- HfPtS2Se2 (Pm, monoclinic), isolated sheet, number of layers: 2: PBE+D3(BJ) (remark: doubtful) surface ionization energy 4.93 eV
- ordered Ga0.5Al0.5P0.75As0.25(010) surface (Cm, monoclinic), 9.8 Å slab: DFT (PBE) surface ionization energy 5.51 eV
- 3R-MoS2, isolated sheet, number of layers: 4: DFT-LDA (remark: doubtful) surface ionization energy 5.54 eV [experiment: MoS2 (2H monolayer, P63/mmc): surface ionisation energy 6.02 eV (monolayer, UPS)]
- ordered Sn0.75Ge0.25Se, isolated sheet: revTPSS (remark: doubtful) ionization potential 4.39 eV
- rocksalt MgS(001) surface, 5.2 Å slab: DFT (PBEsol) surface ionization energy 5.81 eV
- MgAl2Si2(11-20) surface (P-3m1, trigonal), 4.1 Å slab: DFT (PBEsol) surface ionization energy 4.54 eV
- CuSbS2(100) surface (Pnma, orthorhombic), 15.0 Å slab: DFT (PBEsol) surface ionization energy 5.11 eV [experiment: CuSbS2 (Pnma): surface ionisation energy 4.98 eV (thermally treated, after in vacuo surface cleaning, residual Na and oxide, XPS)]
- Ta2O5(010) surface (Pmmn, orthorhombic), 19.7 Å slab: HSE06@PBE surface ionization energy 6.84 eV